Calculated properties

- orthorhombic MgFeGaO4 (Imma): PBEsol+DMFT at 600 K with no U on the anions photon energy at which an insulator's DMFT absorption coefficient reaches 5 μm⁻¹ 4.3 eV, α(633 nm) from DMFT 0.0 per μm, DMFT reflectance at 633 nm 10 %, PM-state gap in the DMFT optical-response calculation 2.1 eV, solar-weighted absorptance of the 200-nm-thick insulator film from dynamical mean-field theory 1 %
- CaPtGe2 (Cmcm): r²SCAN bulk elastic modulus 98 GPa
- monoclinic Li(XeF2)3(AsF6) (P2_1): r²SCAN+rVV10 energy above the convex hull 12 meV/atom, cohesive energy 2.50 eV per atom, volumetric mass density 3.98 g/cc, spin-orbit-corrected formation energy per atom -1.606 eV per atom
- Ge11Si10Te79 glass: r²SCAN+D3 (remark: a learned potential made the glass) energy of formation (E_form) 0.061 eV per atom
- tetragonal Ga2Se2Te (I4_1md), +1.5% (100) biaxial strain: MS1 cell volume per atom 30 Å^3/atom [observed: unstrained Ga2Se2Te (I41md): volume 28.26 Å³/atom (diffraction)]
- triclinic Ba2(O2)F6 (P-1): r²SCAN energy above the convex hull 71 meV/atom, cohesive energy 3.97 eV per atom, volumetric mass density 4.05 g/cc
- orthorhombic CdSnSTe (Pmm2): MS0 formation energy -0.3 eV per atom
- (001)-oriented monoclinic Co2Rh surface (C2/m): r²SCAN surface energy 2.3 J/m²